Computed values

Crystal; Space group; experimental value; Theory; Remark; Result
CaBiCoO5; P21/c; -; r²SCAN+U; -; "computed smallest direct gap 1.52 eV; computed band gap with SOC 1.50 eV"
CaCrTeO6; P-31c; -; HSE06; -; "computed smallest direct gap 2.87 eV; computed band gap with SOC 2.82 eV"
RbBiCu2Cl6; R-3; -; HSE06; -; "computed smallest direct gap 3.57 eV; computed band gap with SOC 2.57 eV; computed minimum vertical band gap in the presence of SOC 2.60 eV"
TlSrPS4; Pnma; -; HSE06; -; "computed smallest direct gap 2.99 eV; computed band gap with SOC 2.85 eV"
SmPaGe2O8; I-4m2; -; HSE06; 4f levels left out; "computed smallest direct gap 4.92 eV; computed band gap with SOC 4.49 eV; computed minimum vertical band gap in the presence of SOC 4.53 eV"
MgTeO4; P2/c; -; HSE06; -; computed smallest direct gap 3.73 eV
BaSrHf2O6; Pmn21; -; HSE06; -; computed smallest direct gap 5.50 eV
Y3TcO7; C2221; -; HSE06; -; computed smallest direct gap 1.99 eV
Y7Te8I5; P1; -; HSE06; -; "computed smallest direct gap 1.59 eV; computed band gap with SOC 1.38 eV"
VWO4; I41md; -; GW (G0W0 from HSE06); -; "computed smallest direct gap 1.33 eV; abs(E_VBM↑ − E_VBM↓) 2.52 eV; separation of the spin-resolved conduction band edges Ec↑ and Ec↓ 0.51 eV; QP renormalization factor Z_VBM 0.78; spectral weight of the quasiparticle peak at the CBM 0.78"
AgNbO3; C2/m; "AgNbO3 (Pbcm): band gap 2.8 eV (polycrystal, UV-vis absorption); AgNbO3 (phase not stated): band gap 2.9 eV"; HSE06; -; "computed smallest direct gap 3.11 eV; computed band gap with SOC 3.03 eV"
Zn4Se3S; P-43m; -; HSE06; -; "computed smallest direct gap 2.50 eV; volumetric mass density 4.93 g/cm^3; energy relative to competing phases 8 meV/atom"
RbTlWBr6; P-31c; -; r²SCAN+U+rVV10; -; "computed smallest direct gap 1.14 eV; computed band gap with SOC 1.06 eV"
Gd2NF3; C2/m; -; r2SCAN; -; computed smallest direct gap 3.16 eV
Si(PO4)(OH); P21/c; -; HSE06; -; computed smallest direct gap 8.10 eV
Cs2Ca2(SO4)3; P213; -; HSE06; -; computed smallest direct gap 7.60 eV
Be8GeSi2As2Se7; Pmm2; -; HSE06; -; computed smallest direct gap 1.69 eV
C5H6N2; P212121; -; HSE06; -; "computed smallest direct gap 4.61 eV; computed band gap with SOC 4.60 eV"
NdAlO3 perovskite; R-3c; -; LDA; 4f levels left out; computed smallest direct gap 4.26 eV
K2Ag2HfTe4; C222; -; HSE06; -; "computed smallest direct gap 2.16 eV; computed band gap with SOC 1.98 eV; computed minimum vertical band gap in the presence of SOC 2.14 eV"
CuSb2F8; C2/m; -; HSE06; -; "computed smallest direct gap 3.59 eV; computed band gap with SOC 3.54 eV"
CuGa7As6Te2; P-4m2; -; HSE06; -; computed smallest direct gap 0.85 eV
CsSCN; Pnma; -; r²SCANh; -; computed smallest direct gap 5.47 eV
Cs3MgH5; I4/mcm; -; HSE06; -; "computed smallest direct gap 3.54 eV; computed band gap with SOC 3.54 eV"